Simulation summary

At the M05 level, In₃Ga₂Al₂As₇ [R3m, #160] shows a calculated direct gap Eg,dir of 1.733 eV.
At the HSE06 level, yttrium oxysulfide [P6₃/mmc, #194] shows a calculated direct gap Eg,dir of 4.146 eV.
At the DD-r2SCANH level, double perovskite Sr2AlTaO6 [Fm-3m] shows a calculated direct gap Eg,dir of 6.272 eV.
According to HSE06, strontium titanate [R-3, #148] (+3% (10-10) biaxial strain, out-of-plane dimension fixed) has a calculated direct gap Eg,dir of 5.278 eV. Measurements on unstrained SrTiO3 (cubic perovskite, Pm-3m) find a smallest direct gap of 3.75 eV (Γ-Γ).
At the HSE06 level, In₂Si₂S₃O₃ [P1, #1] (under uniaxial strain of +2% in the [001] direction, other dimensions fixed) shows a calculated direct gap Eg,dir of 2.866 eV, a strain energy per atom of 2.549 meV atom⁻¹ and a σ (uniaxial, tension positive) of 2.354 GPa.
At the PBEsol level, a (0 1 0) slab of ordered BeHg₀.₅Zn₀.₅S₂ [Cm, #8] (film thickness 3.7 Å) shows a calculated direct gap Eg,dir of 2.950 eV.
At the HSE06 level, ordered In₀.₅Al₀.₅As [P3m1, #156] (-1% biaxial strain parallel to (11-20)) shows a calculated direct gap Eg,dir of 1.447 eV, a strain energy per atom of 2.188 meV atom⁻¹ and an average in-plane stress (tensile positive) of -1.353 GPa.
According to r2SCAN, NaH₆PO₆ [P2₁2₁2₁, #19] (at 7.5 GPa) has a calculated direct gap Eg,dir of 6.721 eV.
According to HSE06, K₂S₂O₅ [P2₁/m, #11] (-1.5% biaxial strain parallel to (001)) has a calculated direct gap Eg,dir of 4.970 eV, a strain energy per atom of 1.182 meV atom⁻¹ and an average in-plane stress (tensile positive) of -0.656 GPa.
At the SCAN level, silver bismuth telluride [I-42d, #122] shows a calculated direct gap Eg,dir of 0.841 eV. When AgBiTe2 (rocksalt (B1), Fm-3m) is measured, the band gap is 0.3 eV.
According to HSE06+D3, TeAsI [P3m1, #156] has a calculated direct gap Eg,dir of 1.615 eV and a mh* (harmonic average over directions) of 0.535 mₑ.
According to PBEsol, Rb₄MgP₂ [R-3m, #166] (using the Rb₄CdP₂ cell parameters) has a calculated direct gap Eg,dir of 0.637 eV.
At the HISS level, ordered SiZr₀.₅Ti₀.₅O₄ [Imm2, #44] shows a calculated direct gap Eg,dir of 4.572 eV.
According to r2SCAN, ordered Zr₀.₅Hf₀.₅O₂ [R-3m, #166] has a calculated direct gap Eg,dir of 4.144 eV.
According to HSE06, In₅GaP₄Sb₂ [Pmm2, #25] (-0.8% biaxial strain parallel to (010)) has a calculated direct gap Eg,dir of 0.560 eV.
According to mTASK, 4H-tin disulfide [P6₃mc, #186] has a calculated direct gap Eg,dir of 2.610 eV. Experiment gives SnS2 (P-3m1) a smallest direct gap of 2.88 eV (optical measurement).
According to r2SCAN, ordered In₀.₅Ga₀.₅N [I-42d, #122] has a calculated direct gap Eg,dir of 0.771 eV. Experimentally, In0.5Ga0.5N (alloy, wurtzite, P63mc) has a band gap of 1.75 eV (film, 295 K, optical absorption).
At the MS-PBEl level, GeC [R3m] shows a calculated direct gap Eg,dir of 3.398 eV.
According to HSE06, ordered MgS₀.₅Te₀.₅ [P3m1, #156] (+2.25% biaxial strain parallel to (0001)) has a calculated direct gap Eg,dir of 2.467 eV, a strain energy per atom of 6.564 meV atom⁻¹ and an average in-plane stress (tensile positive) of 1.621 GPa.
At the PBEsol level, ordered Ba₀.₅Sr₀.₅O₂ [Cmmm, #65] shows a calculated direct gap Eg,dir of 2.419 eV.
According to HSE06, CdZn2S3 [P3m1] (at 1.5 GPa) has a calculated direct gap Eg,dir of 2.633 eV.
At the B1WC level, YTeS [Cm] (on the lattice of YSeS) shows a calculated direct gap Eg,dir of 2.186 eV.
At the HSE06 level, NaCa₂BiO₅ [Immm, #71] shows a calculated direct gap Eg,dir of 3.042 eV.
According to r2SCAN, Pb₂MgS₃ [P-3m1, #164] has a calculated direct gap Eg,dir of 1.258 eV.